Computed values

beta-sodium manganese(III) oxide by r2SCAN+U → square root of the a-axis mean-square displacement of O at 298 K 0.066 Å, b-axis RMS displacement of O at 298 K 0.096 Å, rms displacement of O along c at 298 K 0.068 Å
rhombohedral potassium iodate (KIO3) (R3) by r²SCAN → position of the strongest infrared absorption band 720 1/cm, intensity of the strongest IR band 1369 km/mol, total integrated IR intensity 2324 km/mol, maximum polar LO phonon wavenumber 815 1/cm
tetragonal Pd9Hf2Te (P4/mmm) by r²SCAN → Hf 5d partial density of states at the Fermi level per eV per Hf atom 0.34, Pd 4d partial density of states at the Fermi level per eV per Pd atom 0.30, Te 5s partial density of states at the Fermi level per eV per Te atom 0.027, Te 5p partial density of states at the Fermi level per eV per Te atom 1.44
CdMn7O12 (Im-3) by r2SCAN+U → spectral reflectance R(λ) at 450 nm 14 %, spectral reflectance R(λ) at 550 nm 16 %, spectral reflectance R(λ) at 633 nm 15 %, spectral reflectance R(λ) at 650 nm 15 %
tetragonal CaSrSi (P42/mmc) by r²SCAN (remark: doubtful) → effective mass of electrons 0.49 mₑ
orthorhombic ZnCu4Pt3 (Immm) by the Boltzmann equation for a metal (on r2SCAN's electron-phonon coupling, with PBEsol's spin-orbit correction) → electron λ_mfp (300 K, r2SCAN, any SOC correction applied) 20.4 nm, phonon-limited electrical resistivity at 300 K 8.72 uOhm cm, r2SCAN resistivity of a square wire of width 8 nm at 300 K, including any spin-orbit correction 23.1 uOhm cm, Drude momentum relaxation time of electrons at 300 K in r2SCAN, with any spin-orbit coupling correction included 27.8 fs, resistivity anisotropy ρ_max/ρ_min (r2SCAN, with any spin-orbit correction) 1.85, lowest principal value of ρ_e-ph at 300 K from r2SCAN with any correction for spin-orbit interaction 6.35 uOhm cm
monoclinic Al2(SO4)(OH)3Cl·6H2O (C2/c) by r2SCAN+rVV10 → V_zz(Al) 1.89 ×10²¹ V/m², Al-site field-gradient asymmetry parameter 0.55, magnitude of e²qQ/h at the Al site 6.71 MHz, highest NQR transition frequency for Al 1.91 MHz, V_zz(S) -0.47 ×10²¹ V/m², S-site field-gradient asymmetry parameter 0.83
Cs2S2O8 (P21/c) by r²SCAN → static dielectric constant κ 5.5
orthorhombic In4Cu3Ba8N5 (Immm) by r2SCAN+rVV10 → spectral reflectance R(λ) at 450 nm 39 %, spectral reflectance R(λ) at 550 nm 41 %, spectral reflectance R(λ) at 633 nm 40 %, spectral reflectance R(λ) at 650 nm 41 %
rhombohedral NbRhSr2O6 (R-3) by r²SCAN → band gap pressure coefficient 16.4 meV/GPa, calculated V(dE_g/dV) -3.00 eV, calculated volume deformation potential of the minimum direct band gap -3.13 eV, bulk modulus 183 GPa
rhombohedral bismuth iron oxide (R3c) by HSEsol → C33 161 GPa, C44 38.0 GPa, C66 57.3 GPa [experimental value: C44 40 GPa (by acoustic pump-probe spectroscopy, on a single crystal)]
tetragonal CuC8H16S4Br (I4) by r2SCAN+rVV10 → energy above the convex hull 66 meV atom⁻¹, E_coh 4.04 eV per atom, mass density 2.10 g/cm³
Ge3Si (P-4m2) by r²SCAN → mass density 4.63 g/cm³, energy above the lowest-energy combination of other phases 8 meV atom⁻¹, E_coh 4.07 eV per atom
tetragonal SnSc2Y (P4/mmm) by r²SCAN → interband contribution to ε_2 at 0.5 eV 48, interband contribution to ε_2 at 0.75 eV 36, interband contribution to ε_2 at 1 eV 23, interband contribution to ε_2 at 1.25 eV 18, interband contribution to ε_2 at 1.5 eV 15, interband contribution to ε_2 at 2 eV 15
melt-quenched amorphous Ge–O (33.3 at.% Ge and 66.7 at.% O), O vacancy (VO), mean over sites by HSE06 (remark: this method missed its lab check; a learned potential made the glass) → vertical transition level (+1 → 0) relative to the valence band maximum 4.08 eV, vertical transition level (+1 → 0), depth below the conduction band minimum 1.14 eV, vertical transition level (-1 → 0) relative to the valence band maximum 3.41 eV, vertical transition level (-1 → 0), depth below the conduction band minimum 1.82 eV, vertical transition level (-2 → -1) relative to the valence band maximum 3.38 eV, vertical transition level (-2 → -1), depth below the conduction band minimum 1.84 eV
cubic Cs2SiH6 (Fm-3m), Ga atom occupying a Si lattice site (GaSi), 1 in 8 by PBEsol → substitution energy E_sub 2.56 eV
monoclinic Al4CdAs4Se (Cm) by HSE06 → photon energy at which the absorption coefficient reaches 10 μm⁻¹ 3.038 eV, optical reflectance for 589 nm light 27.23 %, real refractive index (589 nm) 3.183, optical extinction coefficient at a wavelength of 589 nm 0.000, real refractive index (193 nm) 1.774, optical extinction coefficient at a wavelength of 193 nm 2.827
monoclinic dibarium titanate (Ba2TiO4) (P21/c), Ti self-interstitial (Ti_i) by r2SCAN with HSE06 band edges → zero-phonon line for electron capture in charge state +4 3.32 eV, relaxation energy for electron capture in charge state +4 0.90 eV, mean phonon energy E_ph for capture of an electron by the +4 charge state 67 meV, lower limit on the Huang–Rhys factor for electron capture by a center of charge +4 13.4, classical barrier for nonradiative electron capture in the +4 charge state 1.64 eV, vertical emission energy for radiative electron capture by the +4 state 2.43 eV
cubic IrMnTiZr (F-43m) by r²SCAN → interband contribution to ε_2 at 0.5 eV 37, interband contribution to ε_2 at 0.75 eV 25, interband contribution to ε_2 at 1 eV 23, interband contribution to ε_2 at 1.25 eV 23, interband contribution to ε_2 at 1.5 eV 28, interband contribution to ε_2 at 2 eV 33
tetragonal LiCsI2 (P4/nmm), +1.5% uniaxial strain along [001] by GAM → calculated lowest direct bandgap 3.400 eV
CdInAlSe4 (I-4) by SevenNet-0 (machine-learned potential) → lowest q = 0 optical phonon frequency ν_opt (minus sign if imaginary) 53.36 1/cm
monoclinic Hg3SSe2 (C2/c) by CAM-B3LYP (remark: doubtful: it relaxed to a cell whose proportions differ from the given one's by over 8%) → calculated energy band gap 5.18 eV
monoclinic Co2Fe4Ti7 (C2/m), at 12 GPa by PBEsol+DMFT → largest lasting magnetic moment of any d shell in the paramagnetic regime 0.310 μ_B, maximum instantaneous local moment of a d shell 1.755 μ_B, quasiparticle mass renormalisation 1.320
Bi2Sb2Te3 (R-3m), (11-20) surface, 8.7 Å film by HISS (remark: doubtful: it includes the strain energy of another functional's geometry) → surface formation energy 0.31 J/m^2
orthorhombic GaLaBaO4 (P212121) by r²SCAN → percent a-axis strain at 1% volumetric strain 0.32, axial strain ε_b (%) at a volume strain of 1% 0.45, percent change in lattice parameter c per 1% change in volume 0.22
monoclinic Zr3Sc2Ge4 (P21/c) by r²SCAN → avg. Bader charge (Sc) 1.51 e, avg. Bader charge (Zr) 1.27 e, avg. Bader charge (Ge) -1.71 e
GeSi3O8 (C2/m) by PBEsol → lowest q = 0 optical phonon frequency ν_opt (minus sign if imaginary) 199.3 1/cm, lattice thermal conductivity (κ_xx + κ_yy + κ_zz)/3 at 300 K 41.30 W/mK, directionally averaged lattice thermal conductivity at 300 K without isotope scattering 42.94 W/mK
C10H18N2O5 (P21) by r2SCAN+rVV10 → avg. Bader charge (C) 0.56 e, avg. Bader charge (H) 0.17 e, avg. Bader charge (O) -1.26 e, avg. Bader charge (N) -1.23 e
orthorhombic Sn2La3Ca (Ibam) by r²SCAN (remark: metallic, and in good metals electrons carry most of the heat) → bulk/shear modulus ratio 1.69, longitudinal sound velocity 3.77 km/s, transverse sound velocity 2.17 km/s, average sound speed v_avg 2.41 km/s, Debye temperature θ_D 221 K, lower limit of lattice thermal conductivity 0.43 W/mK
rhombohedral GaYRb2Cl6 (R-3) by r2SCAN+rVV10 → n(Rb 4p) per atom summed over filled states 6.0, occupied Rb 4p band centre relative to the VBM -9.93 eV, n(Y 4d) per atom summed over filled states 1.7, n(Ga 4s) per atom summed over filled states 1.9, occupied Ga 4s band centre relative to the VBM -2.44 eV, n(Ga 4p) per atom summed over filled states 0.9
triclinic C24H18CuN8O2 (P-1) by HSE06 → maximum absolute site-projected moment within Cu spheres 0.67 μ_B
Hf6In2Al (P-62m) by r²SCAN → spectral reflectance R(λ) at 450 nm 37 %, spectral reflectance R(λ) at 550 nm 53 %, spectral reflectance R(λ) at 633 nm 55 %, spectral reflectance R(λ) at 650 nm 57 %